Computed values

Compound; Symmetry; Case; Theory; Remark; Total magnetic moment per atom [μB/atom]; measured
Cu2CdSiSe3S; Cm; -; HSEsol; -; 0.00; -
Au7Co; Fm-3m; -; PBEsol+SOC; not the ground state; 0.22; -
FeCo2; P4/mmm; -; r2SCAN; -; 2.21; -
KLa2FeO6; R-3; -; PBEsol; -; 0.30; -
Co2RhPt; P4/mmm; -; r2SCAN; -; 1.36; -
Cu4CrSe4; I-42m; -; r2SCAN; -; 0.22; -
Y3Co3Cu; Cmcm; -; r2SCAN; -; 0.00; -
AgAuCu2Co2Sn2; Pmmm; 2 + 2 superlattice; HSE06; doubtful: the cell isn't fully relaxed; 0.52; -
FeV2Se4; C2/m; -; r2SCAN; -; 0.00; -
Ca2CoRhN2; Pmmm; -; r2SCAN; -; 0.00; -
MnPd3Ni12; P4/mmm; -; LDA; -; 0.74; -
Ba3Co4Sn16; I4/mmm; -; r2SCAN; -; 0.05; -
NaLaTc2O8; I-4; -; r2SCAN; -; 0.00; -
SbAs3Te6; Cm; -; r2SCAN+D4; -; 0.00; -
Heusler Co2FeGe; -; -; PBE; -; 1.42; net moment = 1.44 μB/atom
Mn2FeAl3; P4/mmm; shear strain of +6.75% between the [001] and [110] directions; optB86b-vdW; -; 0.68; -